Computed values

Q: What does r2SCAN give for orthorhombic Sc5TiRu6 (Immm, No. 71)?
A: The spectral position of the reflectivity minimum is 710 nm and the reflectance at the dip is 33 %.

Q: What does r2SCAN give for orthorhombic Ca3Pt2Au (Cmmm, No. 65)?
A: The ΔH_f is -0.91 eV atom⁻¹.

Task: estimate the r2SCAN result for rhombohedral Ca2Pd3Sn (R-3m, No. 166).
Answer: width of the photon-energy range with hyperbolic dispersion 0.00 eV and average interband contribution to Im(ε) in the 800–2500 nm range 43

Q: What does r2SCAN give for cubic MnCo3 (Fm-3m, No. 225)?
A: The calculated density is 8.36 g/cc, the formation energy ΔE_cp relative to the most competing phases is 18 meV/atom, the cohesive energy is 4.45 eV atom⁻¹ and the N(E_F) is 0.65 per eV per atom.

Task: estimate the r²SCAN+U result for monoclinic Na3Mn2SbO6 (C2/m, No. 12) (absolute temperature 600 K).
Answer: wavenumber below which vibrational modes carry 50% of the heat current 71 1/cm and wavenumber below which vibrational modes carry 90% of the heat current 209 1/cm

Task: estimate the r2SCAN result for cubic TiTa2W (Fm-3m, No. 225).
Answer: V/N 17.1 Å^3/atom

Task: estimate the PBEsol result for rhombohedral Ca2AuN (R3m, No. 160).
Answer: frequency of the lowest Γ-point optical mode (negative values denote imaginary frequencies) 79.05 1/cm

Q: What does HSE06 give for tetragonal Sn2CdS3 (I4/mmm, No. 139) (I4mm ordering)?
A: The calculated VBM–CBM gap is 0.00 eV.

Task: estimate the LDA result for Mg2AuAg (Fm-3m).
Answer: near-Fermi-level density of states (DOS, window half-width ≈ 0.2 eV) 0.277 states/eV per atom and average electron speed at the Fermi level 12.51 10⁵ m/s

Task: estimate the HSE06 result for a Cl-on-Te substitution adjacent to an Al-on-Zn substitution in sphalerite ZnTe (remark: Al_Zn–Cl_Te can rearrange into a lower defect).
Answer: magnetic moment (q = +2) 0 μ_B

Q: What does r²SCAN with HSE06 band edges give for Sn on Zn's site in wurtzite ZnO (P63mc) (in the growth that favours it most) (remark: further charges may be stable)?
A: The formation energy at the VBM for charge state +2 is -3.12 eV and the formation energy at the VBM for charge state 0 is 1.77 eV.

Q: What does r2SCAN give for tetragonal Zr2Fe2Ga (P4/mbm, No. 127)?
A: The free-carrier plasma energy without interband screening is 3.62 eV, the smallest eigenvalue of the unscreened plasma frequency tensor is 3.19 eV, the lowest plasmon energy is 16.17 eV, the α_s (opaque sample) is 41 %, the fraction of daylight transmitted by a 10-nm-thick film is 19 % and the width of the photon-energy range with hyperbolic dispersion is 0.00 eV.

Q: What does r2SCAN give for AlSiP (R3m)?
A: The Fröhlich coupling constant α_h is 0.17 and the electron Fröhlich coupling constant is 0.18.

Task: estimate the r²SCAN+rVV10 with HSE06 band edges result for the Tc vacancy in monoclinic Tc3Se4I (P21/c, No. 14) (atomic position 4e: 0.04, 0.06, 0.66) (remark: further charges may be stable).
Answer: ZPL (h⁺ capture at q = -1) 0.81 eV, d_FC (hole capture, initial charge state -1) 0.09 eV, mean phonon energy E_ph for capture of a hole by the -1 charge state 24 meV, lower-bound estimate of the Huang–Rhys parameter S for hole trapping in charge state -1 3.9, classical activation barrier to radiationless hole capture at a centre of charge -1 1.39 eV and vertical emission energy for radiative hole capture by the -1 state 0.71 eV

Task: estimate the r²SCAN+rVV10 shifted to the HSE06 gap result for orthorhombic C5H5Cl2N3 (Iba2, No. 45).
Answer: refractive index n_a at 589 nm 1.96, RI at 589 nm (along b) 1.92 and index of refraction along c at a wavelength of 589 nm 1.94

Task: estimate the r²SCAN+rVV10 result for scandium monosilicide (001)/aluminum nitride (11-20), lattice match 2.
Answer: minimum distance across the interface d_min 1.82 Å and interface dipole barrier 0.0731 eV

Task: estimate the MACE-MPA-0 (machine-learned potential) result for orthorhombic CuSn4 (Ccce, No. 68).
Answer: ΔH_f 0.03 eV atom⁻¹

Task: estimate the PBEsol result for orthorhombic NaKSe (Cmme, No. 67).
Answer: V/N 34.2 Å^3/atom
When NaKSe (Pnma) is measured, the volume is 28.00 Å³/atom (diffraction).

Q: What does r2SCAN give for rhombohedral Sr2Mg2Al15 (R-3m, No. 166)?
A: The interband contribution to ε_2 at 3 eV is 11 and the interband contribution to ε_2 at 5 eV is 2.6.

Task: estimate the rev-vdW-DF2 result for a free-standing 2D crystal of rhombohedral MgNi3F8 (R-3m, No. 166) (1L nanosheet).
Answer: cleavage energy E_cl 0.23 J m-2

Q: What does HSE06 give for Ni2In-type BaF2?
A: The calculated VBM–CBM gap is 7.99 eV.
In the lab, BaF2 (Fm-3m) shows a band gap of 10.5 eV.

Task: estimate the r2SCAN result for orthorhombic Y4AuSe3 (Cmmm, No. 65).
Answer: product of resistivity and electron mean free path along the least favourable axis 27.9 ×10⁻¹⁶ Ω m²

Task: estimate the r²SCAN+rVV10 result for an orthorhombic In3SbTe2(010) slab (Immm, No. 71).
Answer: specific surface energy 0.43 J m-2

Task: estimate the r²SCAN+U+rVV10 result for triclinic MnMo3Sb4O4F36 (P1, No. 1).
Answer: ΔH_f -2.35 eV atom⁻¹